DFT results

compound & space group & system & functional & remark & result & experiment \\
\hline
monoclinic CdZn3Se4 & Pm & on the lattice of MgZn3Se4 & evGW@r²SCAN & - & calculated band-gap energy 2.63 eV & CdZn3Se4 (alloy, F-43m): band gap 2.46 eV (film, 15 K, photoluminescence) \\
Ti2OsPdSb2 & I-42d & - & HSE06 & - & calculated E_g^dir 1.26 eV; calculated band gap in the presence of spin-orbit coupling 1.10 eV; calculated direct gap E_g,dir with spin-orbit coupling included 1.20 eV & - \\
trigonal BaGaSnH & P3m1 & - & r2SCAN & - & largest phonon frequency in the Brillouin zone 1308 cm-1; maximum ω_LO(Γ) 1293 cm-1; mean phonon frequency 318 cm-1; θ_D (from mean phonon frequency) 609 K; maximum phonon gap 549 cm-1; E_ZPE 59.1 meV/atom & - \\
B2 RuTi & Pm-3m & - & PBEsol & - & Γ-point frequency of the computational cell's topmost phonon branch 296.5 cm-1; isotropic Poisson ratio (VRH) 0.288; v_L (polycrystal) 6.657 km s⁻¹; S-wave velocity of the polycrystalline material 3.632 km s⁻¹; Debye temperature (elastic) 499.2 K & - \\
tetragonal LaPdCuAl2 & P4/nmm & - & r2SCAN & - & formation energy from the elements -0.64 eV atom⁻¹ & - \\
trigonal Ti6O & P-31m & +2% uniaxial strain along [11-20] & PBEsol & - & lowest optical phonon frequency at Γ (imaginary shown as negative) 143.2 cm-1 & - \\
orthorhombic Sb6O7(SO4)2 & Ccc2 & - & r2SCAN & - & average Bader charge of Sb 2.05 e; average Bader charge of O -1.36 e; average Bader charge of S 4.04 e & - \\
tetragonal CsBaPaO4 & I4mm & - & r2SCAN & - & average atomic basin volume of cesium from Bader analysis 32.1 Å3; average atomic basin volume of barium from Bader analysis 27.1 Å3; average atomic basin volume of protactinium from Bader analysis 15.5 Å3; average atomic basin volume of oxygen from Bader analysis 16.1 Å3 & - \\
tetragonal CaY2F8 & P4/mmm & - & r2SCAN & - & calculated band-gap energy 7.63 eV & - \\
monoclinic HfMo7S16 & Cm & - & HSE06 & - & calculated band gap in the presence of spin-orbit coupling 0.00 eV & - \\
La3RhPdPtSn3 & P-6 & - & r2SCAN & - & elastic stiffness constant C11 147 GPa; elastic stiffness constant C12 56.4 GPa; elastic stiffness constant C13 76.3 GPa; elastic stiffness constant C33 160 GPa; elastic stiffness constant C44 49.5 GPa & - \\
Ta3W4 & I4/mmm & slab: large & RPBE & +0.09 eV on another face & RPBE adsorption energy of N relative to that of O -0.215 eV & - \\
YSc2N & R-3m & - & PBEsol & - & lowest optical phonon frequency at Γ (imaginary shown as negative) 49.25 cm-1 & - \\
monoclinic Ba2Cu2O3 & C2/m & - & DD-r²SCANH with spin-orbit coupling & - & calculated band-gap energy 4.38 eV & - \\
monoclinic Cd5ZnS5Te & Cm & - & HSE06 & - & formation energy from the elements -0.63 eV atom⁻¹ & - \\
tetragonal HoCrO4 & I41/a & - & r²SCAN+U shifted to the HSE06 gap & 4f levels left out & calculated E_onset − E_g 0.46 eV; direct absorption onset at α = 10 μm⁻¹ 2.67 eV; optical absorption coefficient for vertical transitions at a wavelength of 589 nm 0.00 per μm; maximum theoretical PV efficiency for a 0.5-micrometer-thick absorber (direct absorption only) 5.8 % & - \\
Ca2AuAs & Fm-3m & - & rSCAN & - & atomic volume 23.6 Å³ per atom & - \\
Pd2AuIn & Fm-3m & - & r2SCAN & - & DOS at the Fermi level 0.36 per eV per atom & - \\
orthorhombic SrGa4S7 & Pmn21 & - & r2SCAN & - & phonon free energy F_ph(50 K) 39 meV/atom; phonon free energy F_ph(100 K) 36 meV/atom; phonon free energy F_ph(200 K) 19 meV/atom; phonon free energy F_ph(298 K) -8 meV/atom; phonon free energy F_ph(600 K) -132 meV/atom; phonon free energy F_ph(1000 K) -354 meV/atom & - \\
rhombohedral Ce2SI2 & R-3m & - & r²SCAN+rVV10 & - & atomic volume 33.0 Å³ per atom & - \\
hexagonal LiDySn & P63mc & (0001) surface plane, terminated by a half-occupied layer of Dy over 3 Li and, on the other side, terminated by a half-occupied layer of Dy over Li & r2SCAN & - & mean surface energy γ 1.34 J/m^2; mean tensile surface stress τ (in-plane average) -0.2 N/m & - \\
Na5Hf2F13 & C2/m & F vacancy, site 8j at 0.13 0.27 0.93 & r²SCAN with HSE06 band edges & further charges may be stable & unpaired electron count at charge +1 0.00; unpaired electron count at charge 0 1; unpaired electron count at charge -1 0.00 & - \\
orthorhombic AgAu2Zn3 & Cmmm & - & r2SCAN & - & minimum Au–Zn interatomic distance 2.67 Å; minimum Ag–Zn interatomic distance 2.73 Å & - \\
SrPd3Sn & Imma & - & r2SCAN & - & colour parameter L* 77; a* (CIELAB colour) -3; b* coordinate in CIELAB colour space -2; chroma (C*_ab) 4 & - \\
tetragonal La2NiPt3Si4 & P-4m2 & - & r2SCAN & - & plasma energy ħω_p 4.3 eV; square root of the mean-square Fermi velocity 0.46 ×10⁶ m/s; ω_log 10 meV; α²F(ω)/ω-weighted RMS phonon energy 17 meV; λ⟨ω²⟩ 260 meV²; phonon energy at which the cumulative electron-phonon coupling λ(ω) reaches half its total 9.3 meV & - \\
NbPt6Ga & P4/mmm & - & r2SCAN & - & modulus of elasticity in shear 89 GPa; Young's modulus (Y) 240 GPa & - \\
Hf3O3N2 & Cmcm & Er on Hf's site, site 4c at 0 0.19 0.25 & r²SCAN with HSE06 band edges & further charges may be stable & number of unpaired spins in the 0 charge state (4f electrons not counted) 1; number of unpaired spins in the -1 charge state (4f electrons not counted) 0.00 & - \\
tetragonal La2FePd3As4 & P-4m2 & - & r2SCAN & - & magnetic moment 0.00 Bohr magnetons per atom & - \\
CaSi/GaSb(001) interface & - & - & r²SCAN with HSE06 band edges & this method failed a lab check: a barrier's change between two contacts on one III–V crystal; this method failed a lab check: a barrier's change between two nitrides or other such compounds on Si or Ge & electron injection barrier 0.0527 eV; hole injection barrier 0.485 eV & - \\
trigonal Pu2O2S & P-3m1 & - & r2SCAN & - & n(Pu 6d) per atom summed over filled states 1.3; occupied Pu 6d band center relative to the valence band maximum -4.76 eV; n(Pu 5f) per atom summed over filled states 5.2; occupied Pu 5f band center relative to the valence band maximum -0.94 eV; n(O 2p) per atom summed over filled states 4.7; occupied O 2p band center relative to the valence band maximum -4.76 eV & - \\
monoclinic Ga3GeCN3 & Pm & - & PBEsol & - & lowest optical phonon frequency at Γ (imaginary shown as negative) 137.3 cm-1; mean high-frequency relative permittivity 6.405; polarization-averaged long-wavelength refractive index 2.531 & - \\
orthorhombic Sc4GeSe2 & Cmcm & - & r2SCAN & - & B_0 83 GPa & - \\